Calculations on La3Cu2In4 (C2/m, monoclinic) with r2SCAN yield a bulk modulus of 58.5 GPa. Calculations on Co2PdPt8 (C2/m, monoclinic) with r2SCAN yield a bulk modulus of 218 GPa. Experiment gives InSb (F-43m) a bulk modulus of 46.5 GPa (zincblende, ultrasonic). Calculations on zinc-blende InSb with r2SCAN+rVV10 yield a bulk modulus of 45.0 GPa. Experiment gives Ca3AlSb3 (Pnma) a bulk modulus of 39.1 GPa (polycrystal, 300 K, ultrasonic sound velocities). Calculations on Ca3AlSb3 (Pnma, orthorhombic) with r2SCAN+rVV10 yield a bulk modulus of 42.4 GPa. With r2SCAN, we obtain for Ta2O5 (C2, monoclinic) a bulk modulus of 51.5 GPa. Calculations on V4CP2 (P-62m, hexagonal) with r2SCAN yield a bulk modulus of 219 GPa. With r2SCAN+rVV10, we obtain for ordered Hf0.5Ti0.5S2 (P2/m, monoclinic) a bulk modulus of 31.4 GPa. Calculations on BiSc(BO3)2 (R-3, rhombohedral) with r2SCAN yield a bulk modulus of 144 GPa. With r2SCAN, we obtain for VCr2Si (Ama2, orthorhombic) a bulk modulus of 183 GPa. With r2SCAN, we obtain for Ba4TiIr3O12 (R-3m) a bulk modulus of 140 GPa.